compound; space group; case; theory; remark; theoretical electronic band gap [eV]; observed
Rb2MgGeTe4; I-42m; -; DFT (LDA); -; 0.78; -
CP₂Ru₂Y₂; C2/m; -; DFT-r2SCAN; -; 0.00; -
Rb₃Sm₂TbTe₆; C2/m; -; DFT-HSE06; 4f levels left out; 1.91; -
InAlCl6; C2; +1.5% uniaxial strain along [100], other dimensions held; DD-PBE0; -; 6.57; -
W; Ibam; -; DFT-r2SCAN; -; 0.00; W (Im-3m): band gap = 0 eV (a metal, no gap)
Ca₂La₂O₉Re₂; P321; -; DFT-HSE06; -; 2.50; -
CdF₆LiSb; P312; -; DFT-HSE06; -; 4.54; -
INaNiO₆; P312; -; DFT-HSE06; -; 3.19; -
Y4PdS2; Cmcm; -; DFT-r2SCAN; -; 0.00; -
AgNbO3; Pbcm; on the r2SCAN structure; LAK; -; 2.25; band gap = 2.8 eV (polycrystal, UV-vis absorption)
Li₇Nb₁₂O₂₄; P-1; -; DFT-r2SCAN; -; 0.00; -
AlB₄Mg; Pbam; -; DFT-r2SCAN; -; 0.00; AlB4Mg (phase not stated): band gap = 0 eV (a metal, no gap)
CaN₄WZn₂; Pbca; -; DFT-r2SCAN; -; 2.83; -
BaNb4O11; P6322; -; GW (G0W0@r²SCAN); -; 4.19; -
K3GaH2F4; C2/m; -; DFT-r2SCAN; -; 6.27; -
InPt₂Sr₂; C2/c; (100) surface plane, 14.9 Å thick film; AM05; -; 0.00; -